compound & space group & system & functional & remark & result & measured \\
\hline
hexagonal Hg$_{4}$I & P6/mmm, No. 191 & - & r²SCAN+rVV10, from the optical spectrum & - & plasma energy of the free electrons 4.68 eV & - \\
tetragonal Ba$_{3}$Mn$_{4}$Rh$_{2}$As$_{6}$ & I4/mmm, No. 139 & - & r²SCAN & - & net magnetic moment 0.0 μB/atom & - \\
tetragonal BaCuTe$_{2}$ & P4/nmm, No. 129 & - & PBE & - & density 6.34 g/cm³; energy above competing phases 81 meV/atom; cohesive energy 3.42 eV/atom; states at Fermi level 0.19 per eV per atom & - \\
cubic barium difluoride & - & -3% biaxial strain in the (111) plane & WC & - & theoretical band gap 7.0 eV & unstrained BaF2 (Fm-3m): band gap 10.6 eV (probably a direct gap, at 298 K, by two-photon absorption) \\
tetragonal BaFe$_{2}$N$_{2}$ & I4/mmm, No. 139 & - & r²SCAN & - & density 6.69 g/cm³; cohesive energy 4.53 eV/atom; states at Fermi level 0.181 per eV per atom & - \\
BaYO(BO3) & P-6 & start: r²SCAN & G0W0 from r²SCAN & - & least direct gap by G0W0 from r2SCAN 6.11 eV; excess of the least direct gap over the band gap by G0W0 from r2SCAN 0.00 eV & - \\
hexagonal Pd$_{2}$HgSb$_{2}$ & P6$_{3}$/mmc, No. 194 & - & r²SCAN+rVV10 & - & shear modulus 21 GPa; Young's modulus 58 GPa & - \\
Ni3Te2 & P21/m & - & PBEsol+DMFT at 600 K with a fixed double counting & - & magnetic ions' share of the states at the poorer edge of the gap by DMFT, taken as 0 if there is no gap or a wide band sets it 0.0 % & - \\
BiInSeTe$_{2}$ & - & two-dimensional crystal, two layers, parallel, Te over In & PBE+D3(BJ) & - & binding energy of the two layers 0.397 J/m² & - \\
trigonal MnAs$_{2}$O$_{6}$ & P$\bar{3}$1m, No. 162 & - & PBEsol+DMFT at 600 K & - & magnetic ions' share of the states at the poorer edge of the gap by DMFT, taken as 0 if there is no gap or a wide band sets it 0.0 %; mean lasting moment of the Mn atoms by DMFT 4.9 μB & - \\
LaH2Br & R-3m & - & r²SCAN+rVV10 & - & formation energy -1.3 eV/atom & - \\
Cu & Fm-3m & at 3 GPa & PBE & - & volume 12 Å³/atom & Cu (Fm-3m) at ambient pressure: volume 11.79 Å³/atom (293 K, diffraction) \\
hcp elemental magnesium & - & - & PBEsol & - & volume 23 Å³/atom & volume 23.79 Å³/atom (diffraction) \\
monoclinic LiZn$_{4}$N$_{3}$ & Cm, No. 8 & - & r²SCAN & - & net magnetic moment 0.0 μB/atom & - \\
Mg3SSeTe & P3m1 & +0.5% uniaxial strain along [11-20] & r²SCAN+rVV10 & - & theoretical smallest direct gap 1.911 eV & - \\
monoclinic La$_{4}$O$_{4}$SeS & C2/m, No. 12 & - & PBE & - & density 5.93 g/cm³; cohesive energy 6.63 eV/atom & - \\
rocksalt caesium hydride & - & - & PBE & - & bulk modulus 9 GPa & bulk modulus 8 GPa (NaCl structure) \\
orthorhombic MgIr$_{5}$B$_{4}$ & Cmmm, No. 65 & - & r²SCAN & - & density 13.38 g/cm³; cohesive energy 6.44 eV/atom; states at Fermi level 0.15 per eV per atom & - \\
lonsdaleite-type elemental tin & - & - & PBEsol & - & shear modulus (Hill average) 22.75 GPa; Young's modulus (Hill average) 57.89 GPa; elastic constant C11 75.73 GPa; elastic constant C12 29.76 GPa; elastic constant C13 20.48 GPa; elastic constant C33 88.25 GPa & Sn (I41/amd): shear modulus 18 GPa (cast); Sn (β, I41/amd): Young's modulus 49.9 GPa (293 K) \\
orthorhombic Cs$_{2}$P$_{3}$ & Fmmm, No. 69 & - & r²SCAN+rVV10 & - & theoretical Kane energy of the transition across the least direct gap 0.03 eV; theoretical height of the onset of absorption above the band gap 0.40 eV & - \\
1T-zirconium(IV) telluride & - & - & r²SCAN+D4 & - & exfoliation energy 15.9 meV/Å²; exfoliation energy without the dispersion term 6.0 meV/Å² & - \\
Mo2ReAlSi5 & I4mm & - & r²SCAN & - & density 7.51 g/cm³; energy above competing phases 7 meV/atom; cohesive energy 5.56 eV/atom; states at Fermi level 0.06 per eV per atom & - \\
Mn3Fe5Co8 & P4/mmm & - & r²SCAN & - & largest atomic moment 3.33 μB; magnetisation 2.35 T; size of the spin polarisation at Fermi level 44 %; lead of parallel spins over the best other order 67 meV per magnetic atom & - \\
B2 ScRu & - & (110) face, 9.0 Å film & PBE & - & work function 4.0 eV & - \\
A15 V$_{3}$Ir & - & - & r²SCAN & doubtful & density of states within about 0.2 eV of the Fermi level 0.597 states/eV per atom & - \\
CdBeSSe & R3m & - & PET-OMAD-S (machine-learned potential) & - & bulk modulus 64 GPa & - \\
monoclinic Ba$_{2}$Pt$_{2}$SiAs & P2$_{1}$, No. 4 & (102) face & r²SCAN & - & surface energy 0.7 J/m2 & - \\
D022 TiAl3 & I4/mmm & +1.5% biaxial strain in the (001) plane & SevenNet-l3i5 (machine-learned potential) & without LO-TO splitting & highest zone-center phonon frequency 301 cm-1 & - \\
rhombohedral Li$_{3}$In$_{2}$ & R$\bar{3}$m, No. 166 & - & r²SCAN & - & resistivity at 300 K of a square wire 8 nm wide in r2SCAN 27.5 μΩ cm & - \\
rhombohedral ordered GeS$_{0.5}$Te$_{0.5}$ & R$\bar{3}$m, No. 166 & - & PBE & doubtful: the gap is so narrow that the bands may be crossed or inverted & theoretical band gap 0.1 eV & - \\
monoclinic RbB$_{2}$F$_{7}$ & P2/c, No. 13 & - & r²SCAN, of the electrons alone, at long wavelengths & - & birefringence 0.012; refractive index 1.312 & - \\
orthorhombic LaRu$_{2}$B$_{2}$ & Fddd, No. 70 & - & r²SCAN & - & volume 15 Å³/atom & - \\